1. InIBr2 in C2/m: r²SCAN+rVV10 effective hole mass 2° away from the [101] direction 0.57 mₑ, hole effective mass along the b axis 2.2 mₑ, effective hole mass 2° away from the [10−1] direction 4.5 mₑ
2. Zn2CuCa2P3 in P63/mmc, chromium replacing zinc, optimal growth conditions for forming the defect: r²SCAN with HSE06 band edges (remark: further charges may be stable) E_form at the VBM (q = 0) 0.37 eV, E_form at the VBM (q = -1) 0.50 eV
3. Bi2AgCa in P4/mmm: r²SCAN+rVV10 unscreened intraband plasma energy 7.47 eV, lowest bare plasma energy over all polarisations 5.33 eV, energy of the lowest plasmon mode 11.67 eV, −ε1/ε2 at 633 nm 0.80, solar absorptivity of the opaque material 29 %, daylight transmittance of a 10 nm film 39 %
4. ordered PbHg2Se1.5S1.5 in P1: HSE06 calculated band gap Eg 1.8 eV
5. CaAuF5 in P-1: r²SCAN shifted to the HSE06 gap refractive index for 589 nm light polarised at an angle of 52° to the a-axis 1.42, n at 589 nm along the indicatrix axis 41° from the crystallographic c axis 1.61, refractive index for 589 nm light polarised at an angle of 45° to the a-axis 1.63
6. Magnéli phase trivanadium pentoxide in P2/c: r²SCAN+U E_hull 0.0 meV per atom, mass density 4.69 g/cm3 [observed: density = 4.72 g/cm³ (low-temperature phase, 298 K, calculated from X-ray cell)]
7. Pd2PtB in Imm2: r²SCAN ρλ figure of merit along the worst transport axis 14.7 ×10⁻¹⁶ Ω m²
8. crystalline W3TaC4 on amorphous ZrO2: r²SCAN with HSE06 band edges (remark: a learned potential made the glass; doubtful) hole injection barrier 3.924 eV
9. B2 ZnTm: r²SCAN 5d orbital population per Tm atom (occupied states) 2.6, EF-referenced center of mass of the occupied Tm 5d partial DOS -1.96 eV, 3d orbital population per Zn atom (occupied states) 9.9, EF-referenced center of mass of the occupied Zn 3d partial DOS -7.29 eV
10. bixbyite diindium trioxide in Ia-3, bismuth replacing indium, Wyckoff position 24d at (0.28, 0, 0.25): r²SCAN with HSE06 band edges (remark: further charges may be stable) (2+/1+) level relative to the valence band maximum 1.54 eV, (2+/1+) level's depth below the conduction band minimum 1.05 eV, (1+/0) level relative to the valence band maximum 1.82 eV, (1+/0) level's depth below the conduction band minimum 0.78 eV
11. non-crystalline Al0.38Hf0.32Sc0.16Ta0.14O1.8: r²SCAN+rVV10 (remark: a learned potential made the glass; this method failed its lab check; its conductivities tend to be low) thermal conductivity at 100 K from Allen-Feldman theory 0.398 W/(m K), thermal conductivity at 150 K from Allen-Feldman theory 0.580 W/(m K), thermal conductivity at 200 K from Allen-Feldman theory 0.722 W/(m K), thermal conductivity at 250 K from Allen-Feldman theory 0.827 W/(m K), thermal conductivity at 400 K from Allen-Feldman theory 1.00 W/(m K), thermal conductivity at 500 K from Allen-Feldman theory 1.06 W/(m K)
12. Co2Pd2AsP in P4mm: r²SCAN 4p orbital population per As atom (occupied states) 3.6, EF-referenced center of mass of the occupied As 4p partial DOS -5.37 eV, 3p orbital population per P atom (occupied states) 3.5, EF-referenced center of mass of the occupied P 3p partial DOS -5.85 eV
13. SrO2 in Pnma: PBEsol V/N 17 Å3/atom [observed: SrO2 (I4/mmm): volume = 13.76 Å³/atom (diffraction)]
14. Fe2PdAu in P4/mmm: r²SCAN Fe magnetic moment 3.23 μ_B, Pd magnetic moment 0.30 μ_B, Au magnetic moment 0.14 μ_B
15. AgPdO2 in P2/m, (10-2) surface: r²SCAN specific surface energy 1.1 J/m^2
16. KRbCaZn2Se4 in Cm: optB88-vdW (remark: doubtful: it includes the strain energy of another functional's geometry) E_form -1.2 eV per atom